- URhSi [Pnma, no. 62]: DFT (r2SCAN) energy above hull (E<sub>hull</sub>) 15 meV per atom, cohesive energy 5.99 eV per atom, Fermi-level density of states 0.94 per eV per atom, band value of the electronic specific heat coefficient 6.63 mJ/(mol K²), calculated density 11.31 g cm⁻³, heat of formation with spin-orbit effects included -0.811 eV per atom [expt.: Sommerfeld coefficient 177 mJ/(mol K²) (extrapolated from below the Curie temperature, from the heat capacity, on a slightly silicon-poor single crystal)]